Simulation summary

r2SCAN+rVV10 gives SnGeSSe (Pm) a lattice constant a of 4.529 Å, a lattice constant b of 3.879 Å, a lattice constant c of 10.97 Å and a β of the conventional cell of 90.31 °.

DFT (r2SCAN) predicts that MgPd₈ (I4/mmm) has a lattice constant a of 8.323 Å, a lattice constant c of 3.895 Å, a density of 10.78 g/cm³, a mean distance to the nearest neighbour of 2.758 Å and a shortest distance between two atoms of 2.757 Å.

DFT (r2SCAN) gives Lu2Si2O7 (C2/m) (-3% biaxial strain in the (100) plane) a lattice constant a of 6.887 Å, a lattice constant b of 8.566 Å, a lattice constant c of 4.586 Å, a density of 6.469 g/cm³, a mean distance to the nearest neighbour of 1.720 Å and a shortest distance from Si to its first shell of neighbours of 1.610 Å. When Lu2Si2O7 (C2/m) is measured, a = 6.762, b = 8.835, c = 4.711 Å (293 K, X-ray diffraction, on the paper's own axes). When unstrained Lu2Si2O7 (thortveitite type, monoclinic, C2/m) is measured, the density is 6.23 g/cm³.

DFT (r2SCAN) predicts that Re substituting for Ti in rock-salt TiC (Fm-3m) (1 in 16) has a lattice constant a of 4.321 Å, a mean distance from the doped site to its 6 nearest neighbours of 2.144 Å and a change in volume per atom of -0.479 %.

hybrid DFT (HSE06) predicts that L12 ScRh₃ has a lattice constant a of 3.885 Å. In the lab, it shows a = 3.903 Å (polycrystal).

DFT (r2SCAN) gives InGa3NP2As (Pmm2) (+1.5% biaxial strain in the (001) plane) a lattice constant a of 3.887 Å, a lattice constant b of 7.706 Å, a lattice constant c of 5.280 Å, a density of 4.986 g/cm³, a mean distance to the nearest neighbour of 2.202 Å and a shortest distance from Ga to its first shell of neighbours of 1.980 Å.

hybrid DFT (HSE06) predicts that Al₂PSb (I4̄2d) has a lattice constant a of 5.820 Å, a lattice constant c of 11.55 Å, a density of 3.509 g/cm³, a mean distance to the nearest neighbour of 2.456 Å, a shortest distance from P to its first shell of neighbours of 2.392 Å and a longest distance from P to its first shell of neighbours of 2.392 Å.

hybrid DFT (HSE06) predicts that Cu₂MnSiS₃Se (Cm) (at 7.5 gigapascals) has a lattice constant a of 7.543 Å, a lattice constant b of 7.531 Å, a lattice constant c of 6.274 Å, a density of 4.461 g/cm³, a mean distance to the nearest neighbour of 2.188 Å and a shortest distance from Se to its first shell of neighbours of 2.231 Å.

DFT (PBEsol) predicts that Fe₂Co₂Al (R3̄m) has a lattice constant a of 3.953 Å, a lattice constant c of 12.34 Å, a density of 7.653 g/cm³, a mean distance to the nearest neighbour of 2.410 Å and a shortest distance between two atoms of 2.404 Å.

optB88-vdW predicts that marcasite-type OsP2 (Pnnm) has a lattice constant a of 5.140 Å, a lattice constant b of 5.953 Å and a lattice constant c of 2.968 Å. Measurements on OsP2 (Pnnm) find a = 5.101, b = 5.902, c = 2.918 Å (diffraction, on the paper's own axes).

DFT (r2SCAN) gives Cd5MgS4Se2 (Pmm2) a lattice constant a of 4.192 Å, a lattice constant b of 12.59 Å, a lattice constant c of 5.918 Å, a density of 4.639 g/cm³, a mean distance to the nearest neighbour of 2.537 Å and a mean distance from Se to its 4 nearest neighbours of 2.621 Å.

DFT (PBE) gives β-Ag₈SnSe₆ (remark: it relaxed far from the starting structure) a lattice constant a of 8.092 Å, a lattice constant b of 7.935 Å and a lattice constant c of 11.235 Å. Experiment gives it a = 11.07 Å (β', 298 K, on the paper's own axes).

DFT (r2SCAN) gives Cd3ZnSeTe3 (Pmm2) a lattice constant a of 4.475 Å, a lattice constant b of 8.959 Å, a lattice constant c of 6.357 Å, a density of 5.632 g/cm³ and a mean distance to the nearest neighbour of 2.660 Å.

DFT (r2SCAN) gives Zn₅S₃SeTe (R3m) a lattice constant a of 3.955 Å, a lattice constant c of 48.47 Å, a density of 4.778 g/cm³, a mean distance to the nearest neighbour of 2.379 Å, a shortest distance from Se to its first shell of neighbours of 2.438 Å and a longest distance from Se to its first shell of neighbours of 2.456 Å.

optB86b-vdW predicts that BaLa2In2Se7 (Pbam) has a lattice constant a of 12.119 Å, a lattice constant b of 12.923 Å and a lattice constant c of 4.206 Å.

DFT (r2SCAN) predicts that Sn₉Si₂C (P3m1) (uniaxially strained by -2.4% along [11̄00]) has a lattice constant a of 4.253 Å, a lattice constant c of 21.75 Å, a density of 5.452 g/cm³, a mean distance to the nearest neighbour of 2.563 Å, a shortest distance from C to its first shell of neighbours of 2.204 Å and a longest distance from C to its first shell of neighbours of 2.204 Å.

DFT (r2SCAN) gives orthorhombic LiBH₄ a lattice constant a of 7.195 Å, a lattice constant b of 4.366 Å and a lattice constant c of 6.574 Å.

DFT (r2SCAN) gives V5Cr (Cmmm) (remark: doubtful) a lattice constant a of 4.081 Å.

hybrid DFT (HSE06) gives an arsenic-on-sulfur substitution (AsS) in Rb₂Cu₂STe (Amm2) (1 out of 6) a lattice constant a of 5.229 Å, a lattice constant b of 5.308 Å, a lattice constant c of 15.49 Å, a mean distance from the doped site to its 2 nearest neighbours of 2.286 Å and a change in volume per atom of 0.925 %.

r2SCAN+D3(BJ) gives CH₈N₄O₄Te (P1̄) (biaxially strained by +2% in the (100) plane) a lattice constant a of 6.702 Å, a lattice constant b of 7.141 Å, a lattice constant c of 7.950 Å, a density of 2.636 g/cm³, a mean distance to the nearest neighbour of 1.236 Å and a shortest distance from N to its first shell of neighbours of 1.009 Å.

DFT (r2SCAN) predicts that VCo₃ (Pm3̄m) (biaxially strained by +3% in the (111) plane) has a lattice constant a of 3.531 Å, a density of 8.598 g/cm³, a mean distance to the nearest neighbour of 2.461 Å, a shortest distance from Co to its first shell of neighbours of 2.461 Å, a longest distance from Co to its first shell of neighbours of 2.532 Å and a strain normal to the (111) plane of -1.377 %. Experimentally, unstrained VCo3 (Pm-3m) has a = 3.562 Å (polycrystal, X-ray diffraction).

DFT (r2SCAN) gives Ta₃Pd₂ (I4/mmm) (biaxially strained by +1% in the (001) plane) a lattice constant a of 3.318 Å, a lattice constant c of 15.29 Å, a density of 14.91 g/cm³, a mean distance to the nearest neighbour of 2.754 Å, a shortest distance from Ta to its first shell of neighbours of 2.726 Å and a longest distance from Ta to its first shell of neighbours of 3.318 Å.

r2SCAN+D3(BJ) predicts that PdNb2Se6 (C2/m) (-0.5% biaxial strain in the (100) plane) has a lattice constant a of 12.53 Å, a lattice constant b of 3.364 Å, a lattice constant c of 10.39 Å, a density of 6.460 g/cm³, a mean distance to the nearest neighbour of 2.524 Å and a shortest distance from Se to its first shell of neighbours of 2.449 Å.

DFT (r2SCAN) predicts that Nb₃Pd (Cmmm) has a lattice constant a of 3.408 Å, a lattice constant b of 4.412 Å, a lattice constant c of 9.091 Å, a density of 9.356 g/cm³ and a mean distance to the nearest neighbour of 2.773 Å.